With PBEsol+DMFT at 300 K with a fixed double counting, paramagnetic, we obtain for B20 MnSi (double counting: fixed, bands: pbesol, kelvin: 300) a theoretical paramagnetic-phase band gap from dynamical mean-field theory of 0.0 eV, an effective mass enhancement from dynamical mean-field theory of 2.30, a Sommerfeld coefficient γ per formula unit from DMFT of 15.1 mJ/(mol K²), a maximum persistent local moment μ_loc (one Cartesian component, paramagnetic DMFT) of 0.60 Bohr magnetons and a largest instantaneous local magnetic moment along one axis from DMFT of 2.03 Bohr magnetons. In experiments on it, the band gap is 0 eV (a metal, no gap) and the Sommerfeld coefficient is 36.8 mJ/(mol K²) (B20, polycrystal, zero field, 2-18 K fit including magnetic spin-wave term, relaxation calorimetry).
Calculations on B20 CoSi (P213, no. 198) (double counting: fixed, bands: r2scan, kelvin: 600) with r2SCAN+DMFT at 600 K with a fixed double counting, paramagnetic yield a theoretical paramagnetic-phase band gap from dynamical mean-field theory of 0.0 eV, an effective mass enhancement from dynamical mean-field theory of 1.27, a Sommerfeld coefficient γ per formula unit from DMFT of 0.9 mJ/(mol K²) and a maximum persistent local moment μ_loc (one Cartesian component, paramagnetic DMFT) of 0.06 Bohr magnetons. In experiments on CoSi (P213), the Sommerfeld coefficient is 1.3 mJ/(mol K²).
With PBEsol+DMFT at 600 K with a fixed double counting, paramagnetic, we obtain for orthorhombic Mo2C a theoretical paramagnetic-phase band gap from dynamical mean-field theory of 0.0 eV, an effective mass enhancement from dynamical mean-field theory of 1.12, a Sommerfeld coefficient γ per formula unit from DMFT of 4.2 mJ/(mol K²), a largest instantaneous local magnetic moment along one axis from DMFT of 1.75 Bohr magnetons and a maximum persistent local moment μ_loc (one Cartesian component, paramagnetic DMFT) of 0.06 Bohr magnetons. In experiments on it, the band gap is 0 eV (alpha-Mo2C, orthorhombic, a metal, no gap) and the Sommerfeld coefficient is 3.41 mJ/(mol K²) for MoC0.5 (α-Mo2C, orthorhombic, carbon ordered, low-temperature heat capacity).
Calculations on CeFe4Sb12 (Im-3) with r2SCAN+DMFT at 600 K with a fixed double counting and no 4f levels on trivalent Ce, paramagnetic yield a theoretical paramagnetic-phase band gap from dynamical mean-field theory of 0.0 eV, a DMFT instantaneous local magnetic moment of 1.646 Bohr magnetons, an effective mass enhancement from dynamical mean-field theory of 1.46, a long-lived local magnetic moment (DMFT) of 0.36 Bohr magnetons and a Sommerfeld coefficient γ per formula unit from DMFT of 44.4 mJ/(mol K²). In the lab, it shows a Sommerfeld coefficient of 63.8 mJ/(mol K²) (filled skutterudite).
With PBEsol+DMFT at 600 K with a fixed double counting, paramagnetic, we obtain for NaFe4Sb12 (Cm, no. 8) a theoretical paramagnetic-phase band gap from dynamical mean-field theory of 0.0 eV, an effective mass enhancement from dynamical mean-field theory of 2.28, a Sommerfeld coefficient γ per formula unit from DMFT of 82.7 mJ/(mol K²), a largest instantaneous local magnetic moment along one axis from DMFT of 2.04 Bohr magnetons and a maximum persistent local moment μ_loc (one Cartesian component, paramagnetic DMFT) of 1.31 Bohr magnetons. In the lab, NaFe4Sb12 (Im-3) shows a band gap of 0 eV (a metal, no gap) and a Sommerfeld coefficient of 145 mJ/(mol K²) (below 14 K, from the heat capacity, on a polycrystal).
Calculations on Nb2C (Pbcn, no. 60) with PBEsol+DMFT at 600 K with a fixed double counting, paramagnetic yield a theoretical paramagnetic-phase band gap from dynamical mean-field theory of 0.0 eV, an effective mass enhancement from dynamical mean-field theory of 1.08, a Sommerfeld coefficient γ per formula unit from DMFT of 3.4 mJ/(mol K²), a largest instantaneous local magnetic moment along one axis from DMFT of 1.69 Bohr magnetons and a maximum persistent local moment μ_loc (one Cartesian component, paramagnetic DMFT) of 0.04 Bohr magnetons. As measured, Nb2C (orthorhombic) has a Sommerfeld coefficient of 0.84 mJ/(mol K²) (low-temperature specific heat). As measured, NbC0.5 (alloy, orthorhombic) has a band gap of 0 eV (a metal, no gap).
With PBEsol+DMFT at 600 K with U = 3 eV and a fixed double counting, paramagnetic, we obtain for MAX-phase Cr2AlC (u: 3.0, double counting: fixed, bands: pbesol, kelvin: 600) a theoretical paramagnetic-phase band gap from dynamical mean-field theory of 0.0 eV, an effective mass enhancement from dynamical mean-field theory of 1.28, a Sommerfeld coefficient γ per formula unit from DMFT of 9.3 mJ/(mol K²), a maximum persistent local moment μ_loc (one Cartesian component, paramagnetic DMFT) of 0.34 Bohr magnetons and a largest instantaneous local magnetic moment along one axis from DMFT of 1.921 Bohr magnetons. Experiment gives Cr2AlC (MAX phase, P63/mmc) a band gap of 0 eV (a metal, no gap) and a Sommerfeld coefficient of 16.2 mJ/(mol K²) (low-temperature heat capacity).
Calculations on CuAl2-type Mn2B (double counting: fixed, bands: pbesol, kelvin: 600) with PBEsol+DMFT at 600 K with a fixed double counting, paramagnetic yield a theoretical paramagnetic-phase band gap from dynamical mean-field theory of 0.0 eV, an effective mass enhancement from dynamical mean-field theory of 1.75, a Sommerfeld coefficient γ per formula unit from DMFT of 10.3 mJ/(mol K²), a maximum persistent local moment μ_loc (one Cartesian component, paramagnetic DMFT) of 0.61 Bohr magnetons and a largest instantaneous local magnetic moment along one axis from DMFT of 2.10 Bohr magnetons. Measurements on Mn2B (phase not stated) find a band gap of 0 eV (a metal, no gap) and a Sommerfeld coefficient of 13.761 mJ/(mol K²).
Calculations on NbAs (I41md, no. 109) with PBEsol+DMFT at 600 K with a fixed double counting, paramagnetic yield a theoretical paramagnetic-phase band gap from dynamical mean-field theory of 0.0 eV, an effective mass enhancement from dynamical mean-field theory of 1.09, a Sommerfeld coefficient γ per formula unit from DMFT of 0.4 mJ/(mol K²), a DMFT instantaneous local magnetic moment of 1.73 Bohr magnetons and a long-lived local magnetic moment (DMFT) of 0.02 Bohr magnetons. In the lab, it shows a band gap of 0 eV (a metal, no gap) and a Sommerfeld coefficient of 0.09 mJ/(mol K²) (below 7 K, by thermal relaxation calorimetry, on three single crystals together).